Calculated properties

| Formula | Symmetry | Case | measured | Functional | Remark | Result |
|---|---|---|---|---|---|---|
| crystalline Ta3Pb on amorphous Al2O3 with 7 O/nm² between them | - | - | - | r2SCAN | a learned potential made the glass; this method failed its lab check | effective work function 4.378 eV |
| MgZnSeTe | #160 | - | - | PBEsol on HSE06 bands + spin-orbit coupling | doubtful | basal-plane hole mobility at 300 K 156.3 cm2/V·s; out-of-plane (c-axis) hole mobility at 300 K 12.40 cm2/V·s; 300 K average hole mobility in the plane of the applied strain 156.3 cm2/V·s; μp normal to the strained plane at 300 K 12.40 cm2/V·s |
| Ta₃Nb₄ | #139 | +1.5% biaxial strain in the (110) plane | - | r2SCAN | - | V/N 18.2 Å³/atom |
| TlAl₂Br₈ | #12 | - | - | r2SCAN+rVV10 | - | V/N 33.0 Å³/atom |
| Nb₃Rh₂Pt₃ | #47 | - | - | r2SCAN | - | ε′(633 nm) -2.5; imaginary part of the dielectric function at 633 nm 42 |
| YMgAl | #74 | - | - | r2SCAN | - | electronic DOS at the Fermi energy 0.63 per eV per atom |
| Fr₂Pt₃Te₄ | #69 | - | - | r2SCAN+rVV10 | - | electron occupation of the 5d subshell per platinum atom 9.1; mean energy of the filled platinum 5d states measured from the valence band edge -2.61 eV; electron occupation of the 5s subshell per tellurium atom 1.8; mean energy of the filled tellurium 5s states measured from the valence band edge -11.45 eV; electron occupation of the 5p subshell per tellurium atom 4.4; mean energy of the filled tellurium 5p states measured from the valence band edge -2.99 eV |
| CsRbHfBr₆ | #82 | - | - | r2SCAN | doubtful | ε∞ (isotropic average) 3.148; long-wavelength index of refraction (isotropic average) 1.774 |
| ScPt8P2 | C2/m | - | - | r2SCAN | - | D_calc 15.68 g/cm³; energy of cohesion 5.74 eV per atom; density of states at the Fermi level 0.351 per eV per atom |
| L10 VPt | - | - | volume = 14.08 Å³/atom (diffraction) | r2SCAN+SOC | - | V/N 14.0 Å³/atom |
| Ca6AuIn2 | P42/mnm | - | - | r2SCAN | - | Fermi-level DOS projected onto Ca 3d orbitals (per eV per Ca atom) 0.28; Fermi-level DOS projected onto Au 5d orbitals (per eV per Au atom) 0.020; Fermi-level DOS projected onto In 5s orbitals (per eV per In atom) 0.015; Fermi-level DOS projected onto In 5p orbitals (per eV per In atom) 0.24 |
| beta-BaMo₂TeO₉ | - | at 300 K | - | r2SCAN | - | percentage ratio of third-order to harmonic forces under classical thermal sampling 14; % of heat-carrying phonon scattering from 4ph processes 15; percentage contribution of tunneling to thermal conductivity 35 |
| SrZnGa₃ | #119 | - | - | r2SCAN | - | imaginary dielectric function ε2 (interband only) at 0.5 eV 44; imaginary dielectric function ε2 (interband only) at 0.75 eV 24; imaginary dielectric function ε2 (interband only) at 1 eV 15; imaginary dielectric function ε2 (interband only) at 1.25 eV 18; imaginary dielectric function ε2 (interband only) at 1.5 eV 18; imaginary dielectric function ε2 (interband only) at 2 eV 29 |
| UPdSn | #191 | - | - | r2SCAN | - | S-wave velocity of the polycrystalline material 2.051 km/s; θD from the mean sound velocity 249.3 K |
| zinc silicate-III | - | - | - | r2SCAN | - | one-dimensional rms displacement of Zn atoms at 298 K 0.086 Å; one-dimensional rms displacement of Si atoms at 298 K 0.073 Å; one-dimensional rms displacement of O atoms at 298 K 0.091 Å |
| CsTl₂InCl₄ | #10 | - | - | r2SCAN + spin-orbit coupling | - | r²SCAN bandgap including SOC 2.43 eV |
| platinum pentafluoride | #15 | - | - | HSE06 | - | calculated Eg 2.00 eV |
| Tl₃BSe₃ | #11 | electron carriers | - | HSE06 + spin-orbit coupling | - | S (900 K, doping 1e+18 cm⁻³) -615 μV/K; S (900 K, doping 1e+19 cm⁻³) -429 μV/K; S (900 K, doping 1e+20 cm⁻³) -238 μV/K; S (900 K, doping 1e+21 cm⁻³) -81 μV/K |
| ZrSe₂S | #11 | electron carriers | - | HSE06 + spin-orbit coupling | - | highest power factor normalised by the relaxation time at 300 K 19 ×10¹⁰ W/(m K² s); highest power factor normalised by the relaxation time at 600 K 66 ×10¹⁰ W/(m K² s); highest power factor normalised by the relaxation time at 900 K 120 ×10¹⁰ W/(m K² s) |
| Rb2MgZn3F12 | R-3m | - | - | HSE06 | - | calculated Eg 0.00 eV |
| IrAlF₆(101̄0) slab | #148 | 4.3 Å film | - | HISS | - | calculated Eg 4.11 eV |
| β-Ca₃Al₂N₄ | - | N(Al), in the growth that favours it most | - | r2SCAN with HSE06 band edges | - | defect formation energy with EF halfway between the VBM and CBM 5.28 eV |
| Mg(OH)F | Pnma | at 300 K | - | r2SCAN | - | percentage ratio of third-order to harmonic forces under classical thermal sampling 19 |
| Ca2MnTaO6 | P21/m | - | - | r2SCAN+U | - | C11 255 GPa; C12 101 GPa; C13 112 GPa; C22 316 GPa; C23 99.2 GPa; C33 267 GPa |
| C14 HoOs₂ | - | - | - | r2SCAN | - | spectral reflectance R(λ) at 450 nm 57 %; spectral reflectance R(λ) at 550 nm 62 %; spectral reflectance R(λ) at 633 nm 63 %; spectral reflectance R(λ) at 650 nm 63 % |
| MgRuO₄ | #30 | Ru(Mg)⁰, 24-atom cell | - | PBEsol+DMFT | - | maximum PM-phase persistent d-shell moment 0.941 μB; max. d-shell μ_inst 1.900 μB |
| ordered PbS₀.₅Se₀.₅ | #6 | Va(S)⁰ (site 2 of 3), 24-atom cell | - | HSE06 | doubtful: the k-mesh, or the interpolation on it, may be too coarse | calculated energy gap between occupied and unoccupied states 0.000 eV |
| PaWO₄ | #119 | - | - | r2SCAN+U | - | absolute local spin moment on W including SOC 1.38 μB |
| Sc₂InN₃ | #71 | +2% uniaxial strain along [100] | - | PBEsol | - | elastic strain energy 4.788 meV atom⁻¹; axial stress under uniaxial loading (tensile positive) 6.692 GPa |
| Cu₃In | #139 | - | - | r2SCAN | - | width of the hyperbolic region 0.00 eV; average interband contribution to Im(ε) in the 800–2500 nm range 2.5 |
| TiGeO4 | I-4 | -0.75% biaxial strain in the (001) plane | - | PBEsol | - | V/N 20.8 Å³/atom |
| Cs₂RbScBr₆ | #59 | - | - | r2SCAN+rVV10 | - | V/N 39.8 Å³/atom |